compound, space group, case, experiment, method, remark, result
C8H6O5Zn, Pca21, -, -, r2SCAN+rVV10, -, shortest H–O bond length 0.98 Å; shortest H–C bond length 1.08 Å; shortest C–O bond length 1.27 Å; first-neighbor distance r(C–C) 1.39 Å; shortest Zn–O bond length 1.95 Å
SrMoO3, P4/mmm, -, -, r2SCAN+U, -, principal EFG component Vzz at the Sr site -1.87 ×10²¹ V/m²; quadrupole asymmetry parameter for strontium 0.00; magnitude of the Sr quadrupole coupling constant 13.8 MHz; highest Sr NQR frequency 2.30 MHz; principal EFG component Vzz at the Mo site 2.42 ×10²¹ V/m²; quadrupole asymmetry parameter for molybdenum 0.00
Rb3TaF8, P63mc, -, -, DFT-r2SCAN, -, principal EFG component Vzz at the Rb site -3.38 ×10²¹ V/m²; quadrupole asymmetry parameter for rubidium 0.06; magnitude of the Rb quadrupole coupling constant 10.9 MHz; highest Rb NQR frequency 5.47 MHz; principal EFG component Vzz at the Ta site -11.3 ×10²¹ V/m²; quadrupole asymmetry parameter for tantalum 0.00
GeSi3, P-4m2, -, -, r2SCAN+SOC, "The undoped crystal's own electrons and holes change the coefficient by 10 μV/K or more up to 10¹⁸ per cm³ at 600 K and up to 10¹⁹ at 900 K, and the second set's often at heavier doping and lower temperature too. Those values hang on the gap, and on giving electrons and holes the same relaxation time. r2SCAN usually makes a gap too narrow. HSE06 gives these bands a gap of 0.89 eV", Seebeck coefficient S of the undoped material at 300 K 69 μV K⁻¹; Seebeck coefficient S of the undoped material at 600 K 91 μV K⁻¹; Seebeck coefficient S of the undoped material at 900 K 72 μV K⁻¹
Cs2AuH5, I4mm, -, -, PET-OMAD-S (machine-learned potential), -, Hill shear modulus 4.63 GPa; isotropic Young's modulus in the Voigt–Reuss–Hill (VRH) scheme 12.17 GPa; C11 15.81 GPa; C12 7.20 GPa; C13 8.58 GPa; C33 19.17 GPa
Ca2MnAs2, Ibam, -, -, DFT-r2SCAN, -, effective mass of holes in the b direction 0.62 m_e; effective mass of holes in the a direction 2.5 m_e; c-axis hole effective mass 2.7 m_e
BaCa2ZnS4, Cmcm, "point defect Va_{S}, crystallographic site 4a located at 0, 0, 0", -, DD-RSH-CAM, "further charges may be stable; The perfect crystal gains by a distortion that a defect or a carrier set off in another calculation, so it is probably unstable at 0 K, and these numbers are for the undistorted form", double donor level (2+/+) above Ev 2.62 eV; double donor level (2+/+) below Ec 1.11 eV
Ti2AgAl3, R-3m, "point defect He_{i}⁰, 24-atom supercell, referenced to the pure elements", -, optB86b-vdW, doubtful: it includes the strain energy of another functional's geometry, formation energy 2.58 eV
MgNb2Ir3Sb3, Cc, -, -, DFT-r2SCAN, -, electron occupation of the 4d subshell per niobium atom 4.1; occupied Nb 4d band centre relative to the VBM -2.58 eV; electron occupation of the 5d subshell per iridium atom 8.2; occupied Ir 5d band centre relative to the VBM -3.14 eV; electron occupation of the 5s subshell per antimony atom 1.6; occupied Sb 5s band centre relative to the VBM -10.21 eV
Dy2Te5O13, P-1, -, -, r2SCAN+rVV10, -, electron occupation of the 2p subshell per oxygen atom 5.0; occupied O 2p band centre relative to the VBM -2.67 eV
Mg6Ga8Al, R-3, -, -, DFT-r2SCAN, -, "absorption cross section per particle volume (C_abs/V) for a small sphere immersed in water, 400 to 700 nm 9.5 μm²/μm³; absorption cross section per particle volume (C_abs/V) for a small sphere immersed in water, 700 to 1350 nm 1.4 μm²/μm³"
RhO2F6, P-1, at 2 GPa, -, rVV10, -, maximum site-projected spin moment 1.161 μB
ordered In0.8Al0.2As, R3m, constrained to the In4AlP5 lattice, -, DFT-HSE06, -, theoretical Eg (direct) 1.304 eV
YCu2Zn3, P6/mmm, -, -, DFT-r2SCAN, -, principal EFG component Vzz at the Zn site -3.28 ×10²¹ V/m²; quadrupole asymmetry parameter for zinc 0.74; magnitude of the Zn quadrupole coupling constant 9.68 MHz; highest Zn NQR frequency 2.67 MHz
KTaO3, Pm-3m, "point defect Sr_{K}, site fraction 1/8", -, DFT-r2SCAN, -, length of lattice vector a 3.994 Å; mean dopant–neighbour distance over the 12 closest atoms 2.776 Å; relative change in volume per atom 0.307 %
beta-InSe, -, -, band gap = 1.28 eV, HSE06+D3, -, theoretical energy gap 1.21 eV
Mg3[BPO4(OH)3]2·6H2O, P-1, -, -, DFT-HSE06, -, theoretical bandgap in the monolayer limit 6.16 eV
K3Cu2F7, I4/mmm, "(101) surface, ending in K over F, K and F and, on the other side, ending in F over K and F", -, DFT-r2SCAN, -, average surface energy 0.51 J m⁻²; mean surface stress (fxx + fyy)/2 (tension positive) 0.4 N/m
La8Sn2Ge, C2/m, -, -, DFT-r2SCAN, -, electron occupation of the 5d subshell per lanthanum atom 2.3; La 5d-band center vs. EF (occupied states) -1.37 eV; electron occupation of the 4f subshell per lanthanum atom 0.1; La 4f-band center vs. EF (occupied states) -1.05 eV; electron occupation of the 5s subshell per tin atom 1.3; Sn 5s-band center vs. EF (occupied states) -7.21 eV
CuInSiTe4, I-4, -, -, r2SCAN+SOC, "The undoped crystal's own electrons and holes change the coefficient by 10 μV/K or more up to 10¹⁸ per cm³ at 900 K, and the second set's often at heavier doping and lower temperature too. Those values hang on the gap, and on giving electrons and holes the same relaxation time. r2SCAN usually makes a gap too narrow. HSE06 gives these bands a gap of 1.51 eV", Seebeck coefficient S of the undoped material at 600 K -97 μV K⁻¹; Seebeck coefficient S of the undoped material at 900 K -123 μV K⁻¹
AuSb(110) surface, Fm-3m, film 10.0 angstroms in thickness, -, DFT-r2SCAN, -, average nearest-neighbour interatomic distance 2.790 Å; vertical distance between the film's topmost and bottommost nuclei 7.939 Å; separation of the closest pair of atoms 2.742 Å
Ca3Cd2Cu2As4, P-3m1, "biaxially strained by -2.25% in the (11-20) plane, cell otherwise fixed", -, DFT-r2SCAN, -, lowest q = 0 optical phonon frequency ν_opt (minus sign if imaginary) 51.98 cm^-1
Ta3AlC2, P63/mmc, at 300 K, -, DFT-r2SCAN, -, median mean free path Λ of thermal energy carriers 100 nm; median group velocity of heat-carrying phonons 2.2 km s⁻¹; median τph (heat carriers) 50 ps
Mg3MnO2(BO3)2(111) surface, C2/m, "O-terminated, with a half-occupied layer of Mg2B2, O, O, O and MgMn beneath", -, r2SCAN+U, -, filled surface-state level above Ev 0.54 eV; onset of empty surface states below the bulk CB edge 0.21 eV; mean in-plane tensile surface stress 0.5 N/m